AgCuV3 (Cmcm) | PBEsol+DMFT | electronic specific heat coefficient: 14.625 mJ/(mol K²)
V5Ge3 (P63/mcm) | PBEsol+DMFT | electronic specific heat coefficient: 28.352 mJ/(mol K²)
Ni4Y2Ge2SbAs (Amm2) | PBEsol+DMFT | electronic specific heat coefficient: 10.23 mJ/(mol K²)
Mn3Si (Pm-3n) | PBEsol+DMFT | electronic specific heat coefficient: 34.468 mJ/(mol K²) [measured: Mn3Si (Fm-3m): Sommerfeld coefficient 68.8 mJ/(mol K²) (roughly, at low temperatures, from the heat capacity, on a polycrystal)]
ZnPt2Ni2Sc (Imm2) | PBEsol+DMFT | electronic specific heat coefficient: 9.252 mJ/(mol K²)
Al2MnGe (Cmcm), +3% biaxial strain in the (010) plane, other dimensions held | PBEsol+DMFT | electronic specific heat coefficient: 10.808 mJ/(mol K²)
ScHfRhCo (F-43m), (110) surface, 4.5 Å film | PBEsol+DMFT | electronic specific heat coefficient: 11.776 mJ/(mol K²)
Ca2CrP3 (P-1) | PBEsol+DMFT | electronic specific heat coefficient: 7.626 mJ/(mol K²)
TaVSi (P4/nmm) | PBEsol+DMFT | electronic specific heat coefficient: 3.921 mJ/(mol K²)
CoRuCaAs2 (I-4m2) | PBEsol+DMFT | electronic specific heat coefficient: 5.905 mJ/(mol K²)
NiCo7Ti4 (P2/m), at 10 GPa | PBEsol+DMFT | electronic specific heat coefficient: 56.89 mJ/(mol K²)
NbFeIr2 (P4/mmm) | PBEsol+DMFT | electronic specific heat coefficient: 14.432 mJ/(mol K²)